Calculated properties

Compound; Space group; Case; measured; Method; Remark; Result
pyrite-type PbO2; No. 205; (111) slab, outermost layer 3 O, subsurface Pb4O2; -; r2SCAN; -; outer atoms move out from slab middle (O) 0.08 Å
ScBiTe; P4/nmm; -; -; HISS; -; volume 26.9 Å³/atom
NbOBr3; No. 113; -; -; r²SCAN+rVV10 and r²SCAN; signs depend on the cell's orientation; "piezoelectric stress coefficient (e14) 0.00 C/m²; piezoelectric stress coefficient (e36) 0.02 C/m²"
CaP; No. 189; -; -; r2SCAN; -; "electron Frohlich coupling 0.808; electron polaron binding 31 meV; electron polaron mass 0.39 m_e; hole Frohlich coupling 0.754; hole polaron binding 29 meV; hole polaron mass 0.59 m_e"
rock-salt CaO; No. 225; -; volume 13.92 Å³/atom (300 K, diffraction); LDA; -; volume 13.2 Å³/atom
LaP3O9; C2221; -; -; evGW0 from r²SCAN; -; least direct gap by evGW0 9.44 eV
rhombohedral BaTiO3(11-20) covered by OsSb2(110); -; -; -; r²SCAN+rVV10; -; "work of separation 0.61 J/m²; shortest distance across 2.10 Å; interface dipole 0.71 eV"
Ni2Cu4Al9; No. 164; -; -; vdW-DF2; -; density of states within about 0.4 eV of the Fermi level 0.270 states/eV per atom
SrAuScTe3; No. 63; -; -; HSE06; -; calculated band gap 0.92 eV
MoTeSe; No. 8; -; -; r²SCAN+SOC; doubtful: it includes the strain energy of another functional's geometry; formation energy -0.50 eV/atom
Sn4SI6; No. 12; -; -; r²SCAN+rVV10; -; "electron mass (along b) 0.22 m_e; electron mass (along a) 0.43 m_e"
Sr8Bi3SbTe2; No. 6; -; -; r²SCAN+rVV10; -; "density 5.01 g/cm³; energy above competing phases 126 meV/atom; cohesive energy 3.52 eV/atom"
Sc2AuGa3; P3m1; -; -; r2SCAN; metallic, and in good metals electrons carry most of the heat; "electronic thermal conductivity by Wiedemann Franz at 300 K 20 W/(m K); bulk over shear modulus 1.66; longitudinal sound speed 4.81 km/s; transverse sound speed 2.78 km/s; mean sound speed 3.09 km/s; Debye temperature 349 K; minimum lattice thermal conductivity 0.83 W/(m K)"
HT-TiPtGe; Pnma; +4.5% shear strain between [001] and [100]; -; PBEsol; doubtful: the average over energy may be far from the value at the Fermi level itself, and can even change the other way; density of states within about 0.4 eV of the Fermi level 0.469 states/eV per atom
La2YGa2; No. 127; -; -; r2SCAN; -; "field gradient Vzz (Ga) -2.09 ×10²¹ V/m²; field gradient's asymmetry (Ga) 0.53; quadrupole coupling size (Ga) 8.65 MHz; highest NQR line (Ga) 4.52 MHz"
MgPd7Te2; I4/mmm; -; -; r2SCAN; -; "reflectance (450 nm) 56 %; reflectance (550 nm) 61 %; reflectance (633 nm) 64 %; reflectance (650 nm) 63 %"